First-principles data

When Ag2MgGeSe4 (space group I-42m) (temperature: 900, bands: hse06, carriers: holes, doping: 19) is calculated with phonons at Γ and the response to a field (r²SCAN), the static permittivity entered in the AMSET transport calculation is 9.9 and the effective POP energy is 26 meV. When Cd₂STe (space group R3m) (R3m ordering, 12% unlike pairs) is calculated with HSE06, the theoretical density is 5.290 g/cm3, the mean NN distance is 2.657 Å, the unit-cell edge length a is 4.399 Å and the cell parameter along the c axis is 86.42 Å. We ran r2SCAN on LaScPt₂Al (space group I4̄m2) and found that its R at λ = 450 nm is 33 %, its R at λ = 550 nm is 51 %, its R at λ = 633 nm is 51 % and its R at λ = 650 nm is 52 %. We ran r2SCAN on Th₃Ge₂ (space group P4/mbm) and found that its G is 47 GPa and its elastic modulus (E) is 120 GPa. When YTe₅ (space group Cmcm) is calculated with r²SCAN+rVV10, the Vzz(Y) is 1.25 ×10²¹ V/m² and the asymmetry parameter η of the Y EFG tensor is 0.42. We ran PET-OMat-S (machine-learned potential) on NbW₃VC₅ (space group P3m1) and found that its B0 is 334 GPa. We ran r2SCAN on Th₂Al₂C₃ (space group Pnnm) and found that its formation energy is -0.46 eV per atom. We ran r2SCAN on Y8BSe3S4 (space group R-3m) and found that its volume-normalised absorption cross-section of a small spherical particle in water over 400–700 nm is 31 μm²/μm³ and its volume-normalised absorption cross-section of a small spherical particle in water over 700–1350 nm is 14 μm²/μm³. We ran r2SCAN on CdZnO₂ (space group P3m1) and found that its energy spacing of the two uppermost valence bands is 0.00 eV. We ran r2SCAN on Y₃Pd₄Zn₄ (space group Immm) and found that its formation energy is -0.72 eV per atom. When hexagonal Ru₇B₃ (0001)/hexagonal AuSn (0001) is calculated with r²SCAN+rVV10, the work of separation per unit area is 3.26 J m-2, the shortest interfacial contact distance is 2.66 Å and the Φ(Ru₇B₃) − Φ(AuSn) is 0.0312 eV. When H at an interstitial site (Hᵢ) in O-La glass (40 at.% La, balance O) (mean value for the sites sampled) is calculated with r2SCAN (remark: the same calculation in HSE06 failed its lab check; a learned potential made the glass), the E(0/+) - E_VBM is 3.40 eV, the E(-/0) - E_VBM is 1.52 eV and the E(-/+) - E_VBM is 2.46 eV. When Cd3SnS2Se2 (space group Cmmm) is calculated with PET-MAD-S 1.6 (machine-learned potential), the average volume per atom is 22.6 Å³ per atom. When AgCuCdSiS₄ (space group I4̄) is calculated with GW (G₀W₀@r²SCAN), the QP renormalization factor Z_VBM is 0.73 and the Z factor at the conduction band edge is 0.80. We ran r2SCAN on a substitutional Mg impurity at the Zr site (MgZr) in ZrS (zirconium monosulfide) (space group P4/nmm) (12.5% Mg-doped) and found that its electronic density of states near the Fermi level (within about 0.4 eV) is 0.499 states/eV per atom. We ran r²SCAN+rVV10 on Ca₄Se₃S (space group P2/c) and found that its energy spacing of the two uppermost valence bands is 0.00 eV. When Pa₃UO₈ (space group R3̄m) is calculated with r2SCAN, the magnitude of ms(Pa) with SOC is 0.38 Bohr magnetons, the magnitude of ms(U) with SOC is 1.98 Bohr magnetons and the net spin magnetisation including spin-orbit coupling is 3.99 μB per formula unit. When Rb₂Na₄Ag₂SO₃ (space group Pm) is calculated with r²SCAN+D3(BJ), the average electron effective mass is 0.70 mₑ. We ran r2SCAN on Ni15Zn4Ge (space group P4/mmm) and found that its magnetization M is 0.32 μB per atom. We ran r²SCAN+U on SrMgCo(PO₄)₂ (space group P1̄) and found that its hole mass 20° off [110] is 50 mₑ. When HfCuSn (space group P6₃mc) is calculated with PBEsol with spin–orbit coupling, the energy below which phonons contribute half of the electrical resistivity at 77 K is 11 meV. When Fe2O3·2H2O (space group C2) is calculated with r²SCAN+U+rVV10, the average volume per atom is 10.5 Å³ per atom. When CuNbS₃ (space group Pnma) is calculated with r2SCAN, the hole Fröhlich coupling constant is 0.872, the hole-polaron binding energy Eb is 26 meV, the polaron mass for holes is 1.2 mₑ and the mean longitudinal optical phonon energy is 29 meV. We ran r²SCAN with spin–orbit coupling on AgCdInSe₃ (space group Cm) (remark: The undoped crystal's own electrons and holes change the coefficient by 10 μV/K or more up to 10¹⁸ per cm³ at 300 K, up to 10¹⁹ at 600 K and up to 10²⁰ at 900 K, and the second set's often at heavier doping and lower temperature too. Those values, of which some even have their sign reversed, hang on the gap, and on giving electrons and holes the same relaxation time. r2SCAN usually makes a gap too narrow. HSE06 gives these bands a gap of 0.71 eV) and found that its intrinsic σ/τ along the most conductive axis at 300 K is 0.059 ×10¹⁸ per Ω m s, its intrinsic σ/τ along the most conductive axis at 600 K is 0.82 ×10¹⁸ per Ω m s, its intrinsic σ/τ along the most conductive axis at 900 K is 2.2 ×10¹⁸ per Ω m s, its undoped conductivity-to-relaxation-time ratio in the second most conductive principal direction at 300 K is 0.033 ×10¹⁸ per Ω m s, its undoped conductivity-to-relaxation-time ratio in the second most conductive principal direction at 600 K is 0.50 ×10¹⁸ per Ω m s and its undoped conductivity-to-relaxation-time ratio in the second most conductive principal direction at 900 K is 1.4 ×10¹⁸ per Ω m s. When α-Sr2VO4 (space group I4/mmm) is calculated with r2SCAN, the average volume per atom is 13.1 Å³ per atom. In the lab, Sr2VO4 (I4/mmm) shows a volume of 13.22 Å³/atom (diffraction). When CuZn₅ (space group P6̄2m) is calculated with r2SCAN, the ħω_p (intraband, unscreened) is 7.75 eV, the lowest principal unscreened plasma frequency is 7.37 eV, the first (lowest) plasmon energy is 12.08 eV, the solar energy absorption of an opaque layer is 27 %, the VLT (10 nm film) is 9 % and the hyperbolic bandwidth is 0.00 eV. We ran r2SCAN on MgC2 (space group P42/mnm) and found that its average volume per atom is 12.7 Å³ per atom. We ran r2SCAN on LiNpClF₄ (space group C2/m) and found that its average volume per atom is 17.1 Å³ per atom. We ran PBEsol on a (112̄0) slab of W₂MoN₃ (space group P6̄m2) (film 7.1 angstroms in thickness) and found that its specific surface energy is 2.21 J m-2. When Na2LiAg3C6 (space group R32) (+1.5% uniaxial strain along [11-20]) is calculated with r2SCAN, the ΔE vs. the undeformed cell is 0.174 meV atom⁻¹ and the uniaxial stress (+ tensile, − compressive) is 0.195 GPa. We ran r²SCAN+rVV10 shifted to the HSE06 gap on K₃NaCe₃S₈ (space group R3̄m) and found that its long-wavelength index of refraction is 2.32, its electronic dielectric constant is 5.38, its optical constant n at 589 nm is 2.85, its double refraction at long wavelengths is 0.272, its Δn(589 nm) is 0.668 and its photon energy hν at the 1 per micron onset of direct absorption is 2.06 eV. We ran r²SCAN+U on BaMo(BO₃)₂ (space group P1̄) and found that its nearest-neighbour B–O distance is 1.36 Å, its nearest-neighbour Mo–O distance is 1.99 Å and its nearest-neighbour Ba–O distance is 2.74 Å.